Simulation summary

formula; symmetry; case; functional; mean atomic volume [Å³/atom]; observed
Ga2Fe6N; P4/mmm, no. 123; -; r²SCAN; 11.6; -
Al2NP; R3m; -3.6% biaxial strain in the (0001) plane; DFT-LDA; 14.0; -
Sc4Al3N7; R3m; -; r²SCAN; 10.0; -
SnInAu; R-3m, no. 166; -; MACE-MPA-0 (machine-learned potential); 25.6; -
AgIn0.9Al0.1Te2; I-42d, no. 122; random mixed crystal; r2SCAN+rVV10; 33.1; -
D019 AlLa3; -; -; r²SCAN; 30.9; -
orthorhombic GaNdO3; -; -; vdW-DF2; 12.7; volume 11.44 Å³/atom (diffraction)
TiNbMoCu; F-43m; -; SCAN; 15.5; -
Rb4KH5; R-3m; -2% biaxial strain in the (0001) plane; r²SCAN; 25.4; -
LuSr23Ba8O32; P4/mmm, no. 123; -; r²SCAN; 18.1; -
Mn9Zr2Hf; P3m1, no. 156; -; r²SCAN; 15.9; -
Al2InPdSc4; R-3m, no. 166; -; r²SCAN; 19.9; -
ZnTm2S4; Pnma, no. 62; -; r²SCAN; 23.0; volume 23.21 Å³/atom (diffraction)
ordered Mg0.75Zn0.25O; C2/m, no. 12; (100) plane strained biaxially by -1.5%; GGA-PBEsol; 9.2; -
LuCaNaH6; P-6, no. 174; (0001) plane strained biaxially by -1%; r²SCAN; 10.6; -
Nb3In2S6; R32, no. 155; -; r²SCAN; 22.6; -
CuPtTi; P-6m2, no. 187; -; r2SCAN+SOC; 14.4; -
Ba6AsS2I3; C2/m; -; r2SCAN+rVV10; 37.9; -
Ga4PdCr6; P4/mmm, no. 123; -; r²SCAN; 14.6; -
In3Mg5; Cmmm, no. 65; -; r²SCAN; 22.5; -
SbAs2; C2/m, no. 12; -; r2SCAN+rVV10; 24.9; -
ZnMgRh2Ti2; C2/m, no. 12; -; r²SCAN; 15.5; -
Zn4Au4InMgBa2; C2/m, no. 12; -; r²SCAN; 22.8; -
Np2CuLiO2Te2; P-4m2, no. 115; -; r²SCAN; 19.9; -
NiMg2CuO4; Imma, no. 74; -; r2SCAN+U; 9.4; -
K2TlGdI6; C2; -; r2SCAN+rVV10; 45.8; -
Zn2MgO3; Immm, no. 71; -; HSE; 10.7; -
Sn4InAs5; R3m, no. 160; -; r2SCAN+rVV10; 32.2; -
Sn3Bi2Sb6; R3m, no. 160; at 1 GPa; r²SCAN; 30.3; -
MnPd5Bi; P4/mmm; spins parallel; GGA-PBEsol; 16.8; -
Zr3TiO8; I-42m; -; r²SCAN; 11.1; -
BN; F-43m, no. 216; +1% axial strain in the [001] direction; r²SCAN; 5.9; unstrained BN (F-43m): volume 5.91 Å³/atom (diffraction)